{"compound": "orthorhombic C1 Ge8 Si1", "space_group": "Imm2", "system": "-1.2% biaxial strain in the (001) plane", "method": "DFT (r2SCAN)", "unit-cell edge length a [angstrom]": 3.794, "b-axis length [angstrom]": 3.796, "c-axis length [angstrom]": 27.51, "density ρ [g/cm^3]": 5.207, "average distance from each atom to its closest neighbor [angstrom]": 2.320, "shortest C nearest-neighbour distance [angstrom]": 2.170}
{"compound": "HfRhGe", "space_group": "P-62m", "system": "(10-10) surface, 5.7 Å film", "method": "DFT (r2SCAN)", "γ_surf [J/m^2]": 2.42}
{"compound": "ferroelectric orthorhombic ZrO2", "system": "V_Zr center", "method": "hybrid DFT (HSE06)", "(2+/+) defect level above the top of the valence band [eV]": 0.57, "(2+/+) defect level below the bottom of the conduction band [eV]": 4.93, "(+/0) defect level above the top of the valence band [eV]": 1.38, "(+/0) defect level below the bottom of the conduction band [eV]": 4.13, "(0/-) defect level above the top of the valence band [eV]": 1.55, "(0/-) defect level below the bottom of the conduction band [eV]": 3.96}
{"compound": "orthorhombic B1 Ru1", "space_group": "Immm", "method": "DFT (r2SCAN)", "unit-cell edge length a [angstrom]": 2.917, "b-axis length [angstrom]": 4.933, "c-axis length [angstrom]": 5.702, "density ρ [g/cm^3]": 9.058, "average distance from each atom to its closest neighbor [angstrom]": 1.966}
{"compound": "SnTaO3", "space_group": "C2", "system": "Sn vacancy, site 2a at 0 0.33 0, in the growth that favours it most", "method": "r²SCAN with HSE06 band edges", "remark": "further charges may be stable; From another starting structure this defect rearranged the whole cell, so a lower form exists, its energies are upper limits, and its levels may be wrong", "formation energy at the VBM for charge state +2 [eV]": 0.80, "formation energy at the VBM for charge state +1 [eV]": 0.86, "formation energy at the VBM for charge state 0 [eV]": 0.92}
{"compound": "tetragonal Ag2 Li1 P1 Se4", "space_group": "I-4", "method": "DFT (r2SCAN)", "convex hull distance ΔE_hull [meV atom⁻¹]": 24, "atomization energy per atom [eV atom⁻¹]": 3.00, "density ρ [g/cm^3]": 4.88}
{"compound": "trigonal F9 Mn2 Ni1 Tl3", "space_group": "P-3m1", "method": "r²SCAN+U", "E_form [eV atom⁻¹]": -2.45}
{"compound": "rock-salt HfN", "method": "LAK", "isotropic shear modulus [GPa]": 160, "polycrystalline Young's modulus E [GPa]": 403, "ν (polycrystalline)": 0.259, "elastic stiffness constant C11 [GPa]": 601, "elastic stiffness constant C12 [GPa]": 119, "elastic stiffness constant C13 [GPa]": 119, "expt.": "shear modulus 174 GPa (rock salt), Young's modulus 530 GPa (fcc), Poisson's ratio 0.25 (cubic), C11 679 GPa (295 K, neutron scattering), C12 119 GPa (rock salt)"}
{"compound": "monoclinic Au2 In1 Te3", "space_group": "Cc", "method": "r²SCAN+rVV10", "elastic constant C11 [GPa]": 78.0, "elastic constant C12 [GPa]": 46.5, "elastic constant C13 [GPa]": 44.9, "elastic constant C22 [GPa]": 76.8, "elastic constant C23 [GPa]": 46.0, "elastic constant C33 [GPa]": 78.9}
{"compound": "hexagonal Ag1 La3 S7 Sn1", "space_group": "P63", "system": "neutral V_Sn center, Sn-rich", "method": "DFT (r2SCAN)", "remark": "ends as S on Sn's site beside a vacancy of S", "change in net magnetisation [μB]": 0.0}
{"compound": "trigonal La2 Pd6 Zn1", "space_group": "P-3m1", "method": "DFT (r2SCAN)", "E_form [eV atom⁻¹]": -0.80}
{"compound": "rhombohedral Mo1 O6 Ta1 V2", "space_group": "R3", "system": "+0.8% biaxial strain in the (0001) plane", "method": "PBEsol+U", "highest spin magnetic moment among all atomic sites [μB]": 1.825}
{"compound": "SrPbTe2", "space_group": "P-3m1", "method": "r²SCAN+rVV10", "E_form [eV atom⁻¹]": -1.25}
{"compound": "monoclinic S1 Se6", "space_group": "C2", "system": "H_i center", "method": "the study of a defect (r²SCAN+rVV10, against HSE06's band edges)", "E_form (mid-gap Fermi level, growth conditions favoring the defect) [eV]": 1.26}
{"compound": "rhombohedral Bi6 Np1 O12", "space_group": "R-3", "method": "Boltzmann equation in r²SCAN+rVV10", "fractional contribution of intermode tunnelling to κ_ph at T = 300 K from the phonon Boltzmann equation in r2SCAN [%]": 17.00, "mode-averaged phonon linewidth normalized by frequency at 300 K with the r2SCAN meta-GGA [%]": 3.5}
{"compound": "monoclinic Cu1 La1 Se3 Sn1", "space_group": "P21/m", "method": "r²SCAN + spin-orbit coupling", "remark": "The undoped crystal's own electrons and holes change the coefficient by 10 μV/K or more up to 10¹⁸ per cm³ at 900 K, and the second set's often at heavier doping and lower temperature too. Those values hang on the gap, and on giving electrons and holes the same relaxation time. r2SCAN usually makes a gap too narrow", "Seebeck coefficient S (undoped, DOS scattering, 600 K) [uV/K]": -461, "Seebeck coefficient S (undoped, DOS scattering, 900 K) [uV/K]": -412}